Simulation summary

* RbMnTe2 (rubidium manganese telluride) (I-4m2): DFT (r2SCAN) atomic volume 36 Å3/atom
* RaGa2Br6 (radium gallium bromide) (R3): r²SCAN+rVV10 atomic volume 36 Å3/atom
* Ti3Br2Cl4 (P1): HSE06+D3 atomic volume 20 Å3/atom
* CHf4N (Cmmm): r²SCAN+rVV10 atomic volume 16 Å3/atom
* Pb2Ge3 (lead germanide) (R-3m): DFT (r2SCAN) atomic volume 29 Å3/atom
* Cu4S3Te (Pmn21): DFT (r2SCAN) atomic volume 19 Å3/atom
* pyrochlore Y2Ti2O7 (Fd-3m): HSEsol atomic volume 11 Å3/atom; vs expt.: volume = 11.70 Å³/atom (293 K, diffraction)
* Eu5FO12Si3 (P-1): DFT (r2SCAN) atomic volume 13 Å3/atom; vs expt.: Eu5FO12Si3 (P63/m): volume = 13.24 Å³/atom (diffraction)